| crystal | symmetry | system | experimental value | theory | remark | result |
|---|---|---|---|---|---|---|
| Ti3CoIr2Ga2Al | Amm2 | - | - | DFT (r2SCAN) | - | states at Fermi level with spin-orbit coupling 0.32 per eV per atom |
| orthorhombic Ba3Ag8Zn3 | No. 71 | - | - | DFT (r2SCAN) | - | interband ε2 (0.5 eV) 77; interband ε2 (0.75 eV) 55; interband ε2 (1 eV) 38; interband ε2 (1.25 eV) 29; interband ε2 (1.5 eV) 22; interband ε2 (2 eV) 14 |
| tetragonal SrIrPdGa2 | No. 129 | - | - | DFT (r2SCAN) | - | reflectance (450 nm) 53 %; reflectance (550 nm) 58 %; reflectance (633 nm) 60 %; reflectance (650 nm) 61 % |
| monoclinic Ti7In5 | No. 12 | - | - | DFT (r2SCAN) | - | formation energy -0.15 eV per atom |
| Bi2FeO6 | P42/mnm | - | - | r2SCAN+U | - | states at the Fermi level 0.20 per eV per atom |
| amorphous Si72Zr23P5 oxide | - | - | - | r2SCAN+rVV10 | a learned potential made the glass; this method failed its lab check; its conductivities tend to be low | Allen-Feldman thermal conductivity (100 K) 0.412 W/(m K); Allen-Feldman thermal conductivity (150 K) 0.550 W/(m K); Allen-Feldman thermal conductivity (200 K) 0.643 W/(m K); Allen-Feldman thermal conductivity (250 K) 0.709 W/(m K); Allen-Feldman thermal conductivity (400 K) 0.829 W/(m K); Allen-Feldman thermal conductivity (500 K) 0.873 W/(m K) |
| V5SSe3 | No. 87 | randomly substituted solid solution | - | DFT (r2SCAN) | The cell didn't keep the structure that is given, since the atoms of one kind of site moved 0.16 Å together, so its values are those of a distorted form | formation energy -0.92 eV per atom |
| amorphous Ge27Se50S23 | - | - | - | DFT (r2SCAN) | a learned potential made the glass | static dielectric constant 6.916 |
| sapphire (alumina) | - | complex formed by a C substitutional on Al and a Hf substitutional on Al | - | DFT (r2SCAN) | C_Al–Hf_Al(-4) can rearrange into a lower defect; C_Al–Hf_Al(-4) has rearranged away from the named sites; the host may rearrange around C_Al–Hf_Al(-4); C_Al–Hf_Al(-4) may not be converged; the host may rearrange around C_Al(-3) | binding energy (positive if they attract) (C_Al(-3) + Hf_Al(-1) → C_Al–Hf_Al(-4)) 4.04 eV |
| trigonal RbTlSe | No. 156 | - | - | r2SCAN+rVV10 | - | energy above hull 42 meV/atom; cohesive energy 2.81 eV/atom; density 5.65 g/cm³; formation energy with spin-orbit coupling -0.824 eV/atom |
| Ba2ZrS4 (101) [I4/mmm] on SnSb2Te4 (0001) [R-3m] | - | - | - | r2SCAN+rVV10 | - | work of separation 0.28 J/m²; shortest distance across 2.99 Å; interface dipole -0.38 eV |
| monoclinic Ag5SF2 | No. 8 | - | - | DFT (r2SCAN) | - | bulk modulus 73 GPa |
| triclinic Pd2Cu2Au5 | No. 2 | - | - | DFT (r2SCAN) | - | elastic constant (C24) 0.7 GPa; elastic constant (C25) 14.1 GPa; elastic constant (C26) -2.0 GPa; elastic constant (C34) -4.8 GPa; elastic constant (C35) 0.4 GPa; elastic constant (C36) -2.5 GPa |
| largely disordered Ta3Ca in contact with hafnium oxide, interfacial oxygen 4.5 nm⁻² | - | - | - | DFT (r2SCAN) | a learned potential made the glass | work function of the parted electrode 3.151 eV |
| monoclinic Cs2LaUS4 | No. 10 | - | - | r2SCAN+rVV10 | - | computed band gap 0.00 eV |
| tetragonal CaPd4SnP2 | No. 123 | - | - | DFT (r2SCAN) | - | shear modulus 28.4 GPa; Young's modulus 79.2 GPa; Poisson ratio 0.39; density 7.59 g/cm³; hydrostatic bulk modulus 123 GPa; universal anisotropy index 3.6 |
| triclinic phosphorus trioxide (P2O3) | No. 2 | - | P2O3 (P21/m): volume = 16.60 Å³/atom (diffraction) | HSE06+D3 | - | volume 13.4 Å³ per atom |
| hexagonal Sc3NiRh2Ga3 | No. 189 | - | - | DFT (r2SCAN) | - | elastic constant (C11) 161 GPa; elastic constant (C12) 125 GPa; elastic constant (C13) 114 GPa; elastic constant (C33) 143 GPa; elastic constant (C44) 65.9 GPa |
| tetragonal InHCl | No. 139 | - | - | HSE06+BSE | - | binding energy of the lowest direct exciton 0.611 eV; energy of the lowest bright exciton 2.992 eV; refractive index at 589 nm with excitons 2.432 |
| rhombohedral WSSe | No. 160 | at 6 GPa | WSSe (alloy, P63/mmc): optical gap = 1.77 eV (1 layer, micro-photoluminescence peak) | HSE06+D3(BJ) | - | computed smallest direct gap 2.387 eV |
| hexagonal SrNi2Cu3 | No. 191 | - | - | DFT (r2SCAN) | - | formation energy -0.01 eV per atom |
| tetragonal Ag2Au9Ga | No. 123 | - | - | DFT (r2SCAN) | - | mean Bader basin volume (Ag) 15.2 Å³; mean Bader basin volume (Au) 18.3 Å³; mean Bader basin volume (Ga) 12.9 Å³ |
| TlSbTe2 | R-3m | - | - | r2SCAN+rVV10 | - | formation energy -0.25 eV per atom |
| orthorhombic CuP4S3Br | No. 64 | - | - | r2SCAN+rVV10 | - | formation energy -0.25 eV per atom |